Calculated properties

monoclinic ZnCd2Te3 in C2 | r2SCAN+rVV10 | theoretical E_gap: 1.33 eV
CuNi2O3 in C2/c | r2SCAN+U | transport spin polarization for the optimal current direction: 0.0 % | maximum altermagnetic splitting ΔE_max: 0.00 eV | average altermagnetic spin splitting: 0.000 eV | E(lowest non-altermagnetic order) − E(lowest altermagnetic order): -0.9 meV per magnetic atom
BaNi2S2 in I4/mmm | r²SCAN (remark: the magnetic order is undecided) | maximum atomic magnetic moment μ_max: 0.92 μ_B | net magnetization: 0.26 T | absolute value of the spin polarization at E_F: 100 % | energy gain of the FM state over the most stable alternative spin configuration: 1 meV per magnetic atom
Bi2Sb2Se3Te3 in C2/m, sheet, 2 layers | r2SCAN+D4 | cleaving energy: 0.26 J/m2
cubic Ga3BAs4 in P-43m | PBE | mixing enthalpy with respect to F-43m GaAs and F-43m BAs: 108.4 meV per atom
diopside (MgCaSi2O6) in C2/c, +1% biaxial strain in the (001) plane | LDA (remark: doubtful) | direction-averaged hole mass m_h (harmonic mean): 1.917 m0
wurtzite InP | PET-OMAD-S (machine-learned potential) | G_VRH: 29.91 GPa | polycrystalline Young's modulus (Hill): 77.56 GPa | stiffness matrix element C11: 106.1 GPa | stiffness matrix element C12: 48.19 GPa | stiffness matrix element C13: 36.11 GPa | stiffness matrix element C33: 119.3 GPa; vs measured: InP (F-43m): shear modulus 33 GPa; InP (zincblende, F-43m): Young's modulus 92 GPa (single crystal, 300 K, any direction within (111) plane, derived from measured elastic constants, ultrasound velocity)
CdAlGaSe4 in I-4 | PET-OMAD-S+D3(BJ) (machine-learned potential) | E_form: -0.63 eV/atom
cubic In4Sb3As in P-43m, point defect V_{In}⁰, 32-atom cell | PBE0 | highest spin moment of any atom: 0.145 μ_B
Nb2CAl in R-3m | MS2 | density of states N(E) averaged over approximately E_F ± 0.4 eV: 0.544 states/eV per atom
tetragonal Na5KTe2F2 in P4/mmm | r²SCAN | atomic volume: 22.0 A^3/atom
vacancy-ordered double perovskite SnRb2Cl6, at 0.5 GPa | PBEsol+D3(BJ) | theoretical minimum direct band gap: 2.361 eV; vs measured: SnRb2Cl6 (Fm-3m) at ambient pressure: optical gap 4.42 eV (powder, diffuse reflectance)